Compound	Symmetry	System	lab value	Theory	Remark	Result
CaMg2Bi2	P-3m1	-	thermal conductivity 2.91 W/(m K) (polycrystal, 295 K, less the electrons' part, measured total less Wiedemann-Franz electronic part), thermal conductivity 2.9 W/(m K) (polycrystal, 302 K, less the electrons' part)	r2SCAN meta-GGA	-	lowest Γ-point phonon frequency excluding acoustic modes (imaginary reported as negative) 58.58 cm^-1; orientation-averaged phonon thermal conductivity at 300 K 4.868 W m-1 K-1; in-plane (⊥ c) lattice thermal conductivity at 300 K 4.871 W m-1 K-1; κph ∥ c at 300 K 4.861 W m-1 K-1; mean κ_lat of the monoisotopic crystal at T = 300 K 4.897 W m-1 K-1
GdGa3O6	R3	-1.2% uniaxial strain along [0001]	-	PET-OMat-S (machine-learned potential)	-	lowest Γ-point phonon frequency excluding acoustic modes (imaginary reported as negative) 121.9 cm^-1
TaNbW6	P4/mmm	-	-	HISS	-	lowest Γ-point phonon frequency excluding acoustic modes (imaginary reported as negative) 130.8 cm^-1
La3InS6	R3	-	-	SevenNet-0 (machine-learned potential)	-	lowest Γ-point phonon frequency excluding acoustic modes (imaginary reported as negative) 65.31 cm^-1
Co2FeSi	Fm-3m	-1.2% uniaxial strain along [001]	-	HSEsol	-	lowest Γ-point phonon frequency excluding acoustic modes (imaginary reported as negative) 266.0 cm^-1
B2NP	P-4m2	-	-	GGA-PBEsol	-	lowest Γ-point phonon frequency excluding acoustic modes (imaginary reported as negative) 255.1 cm^-1
AlPS2Se2	P1	-	-	PET-MAD-S 1.6 (machine-learned potential)	-	lowest Γ-point phonon frequency excluding acoustic modes (imaginary reported as negative) 75.51 cm^-1
Lu2SiS	R-3m	-	-	BEEF-vdW	-	lowest Γ-point phonon frequency excluding acoustic modes (imaginary reported as negative) 87.86 cm^-1
Ti6Mn4CoPd	I4/mmm	-	-	GGA-PBEsol	-	lowest Γ-point phonon frequency excluding acoustic modes (imaginary reported as negative) 85.19 cm^-1
AlB2N3	Cm	at 10 GPa	-	rev-vdW-DF2	-	lowest Γ-point phonon frequency excluding acoustic modes (imaginary reported as negative) 147.6 cm^-1; orientation-averaged phonon thermal conductivity at 300 K 156.9 W m-1 K-1; mean κ_lat of the monoisotopic crystal at T = 300 K 163.9 W m-1 K-1
NbW4Mo	C2/m	at 2 GPa	-	GGA-PBEsol	-	lowest Γ-point phonon frequency excluding acoustic modes (imaginary reported as negative) 150.8 cm^-1
Cr3C	Immm	-	-	MACE-MPA-0 (machine-learned potential)	-	lowest Γ-point phonon frequency excluding acoustic modes (imaginary reported as negative) 160.9 cm^-1
CuAu-type CuInS2	-	-	CuInS2 (chalcopyrite, I-42d): thermal conductivity 0.037 W/(cm K)	PET-OMat-S+D3(BJ) (machine-learned potential)	-	lowest Γ-point phonon frequency excluding acoustic modes (imaginary reported as negative) 58.85 cm^-1; orientation-averaged phonon thermal conductivity at 300 K 9.552 W m-1 K-1; in-plane (⊥ c) lattice thermal conductivity at 300 K 10.51 W m-1 K-1; κph ∥ c at 300 K 7.627 W m-1 K-1; mean κ_lat of the monoisotopic crystal at T = 300 K 9.620 W m-1 K-1
In2Se2BrI	Cm	on the lattice of In2Te2BrI	-	HSE06+D3	-	lowest Γ-point phonon frequency excluding acoustic modes (imaginary reported as negative) 27.48 cm^-1
Mn2FeSn	F-43m	-	-	r2SCAN meta-GGA	doubtful: the result may have an error that comes from the set-up or the analysis	lowest Γ-point phonon frequency excluding acoustic modes (imaginary reported as negative) -113.1 cm^-1
ordered Cd0.75Zn0.25Se	Amm2	+2.4% shear strain between [010] and [100]	-	PET-OMat-S (machine-learned potential)	-	lowest Γ-point phonon frequency excluding acoustic modes (imaginary reported as negative) 34.83 cm^-1
LaFeGa5	P4/mmm	-	-	r2SCAN meta-GGA	not the ground state; doubtful	lowest Γ-point phonon frequency excluding acoustic modes (imaginary reported as negative) 30.39 cm^-1
Cs2TlTaSe4	I-42m	-	-	GGA-PBEsol	-	lowest Γ-point phonon frequency excluding acoustic modes (imaginary reported as negative) 29.06 cm^-1; average high-frequency dielectric constant 5.080; directionally averaged long-wavelength refractive index 2.254; optical birefringence (extraordinary minus ordinary) 0.418
Mg3Y6Al2In	Immm	-	-	GGA-PBEsol	-	lowest Γ-point phonon frequency excluding acoustic modes (imaginary reported as negative) 50.47 cm^-1
β-Si3N4	-	-1.5% uniaxial strain along [11-20]	Si3N4 (β, P63/m): refractive index 2.05 (at 589 nm, least principal value, depends strongly on additives or impurities); unstrained Si3N4 (P63/m): electronic permittivity 4	r2SCAN meta-GGA	-	lowest Γ-point phonon frequency excluding acoustic modes (imaginary reported as negative) 179.4 cm^-1; average high-frequency dielectric constant 4.000; directionally averaged long-wavelength refractive index 2.000
sphalerite ZnSe	-	-2% biaxial strain in the (110) plane	unstrained ZnSe (F-43m): thermal conductivity 18 W/(m K) (polycrystal, CVD)	GGA-PBEsol	-	lowest Γ-point phonon frequency excluding acoustic modes (imaginary reported as negative) 215.1 cm^-1; orientation-averaged phonon thermal conductivity at 300 K 20.09 W m-1 K-1; mean κ_lat of the monoisotopic crystal at T = 300 K 21.23 W m-1 K-1
AuPS2	Cm	+1.6% uniaxial strain along [001]	-	PET-OMAD-S+D3(BJ) (machine-learned potential)	-	lowest Γ-point phonon frequency excluding acoustic modes (imaginary reported as negative) 78.24 cm^-1
Ca2LaSi6	P6/mmm	-	-	PET-OMat-S (machine-learned potential)	-	lowest Γ-point phonon frequency excluding acoustic modes (imaginary reported as negative) 28.24 cm^-1
chalcopyrite AgAlS2	-	+2.4% biaxial strain in the (110) plane, other dimensions held	-	PET-OMat-S (machine-learned potential)	-	lowest Γ-point phonon frequency excluding acoustic modes (imaginary reported as negative) 36.97 cm^-1
wurtzite CdSe	-	+2% biaxial strain in the (10-10) plane, other dimensions held	-	Stillinger-Weber (force field)	-	lowest Γ-point phonon frequency excluding acoustic modes (imaginary reported as negative) 72.21 cm^-1
Na2TiWN4	I-4	-	-	PBEsol0+SOC	-	lowest Γ-point phonon frequency excluding acoustic modes (imaginary reported as negative) 130.8 cm^-1
Bi2S2Te	I4/mmm	-	-	HISS	-	lowest Γ-point phonon frequency excluding acoustic modes (imaginary reported as negative) -67.13 cm^-1
La3ZnN	P4/mmm	-	-	SevenNet-0 (machine-learned potential)	-	lowest Γ-point phonon frequency excluding acoustic modes (imaginary reported as negative) 62.58 cm^-1
Ge3SeS5	P3m1	-	-	rVV10	-	lowest Γ-point phonon frequency excluding acoustic modes (imaginary reported as negative) 22.77 cm^-1
CaRuO4	I41/a	+1% biaxial strain in the (001) plane, other dimensions held	-	MACE-MPA-0 (machine-learned potential)	-	lowest Γ-point phonon frequency excluding acoustic modes (imaginary reported as negative) 82.03 cm^-1
GaAlNP	R3m	-	-	HSE06 hybrid DFT	-	lowest Γ-point phonon frequency excluding acoustic modes (imaginary reported as negative) 74.57 cm^-1
WAl2	Cmcm	-	-	HSE12s	-	lowest Γ-point phonon frequency excluding acoustic modes (imaginary reported as negative) 131.3 cm^-1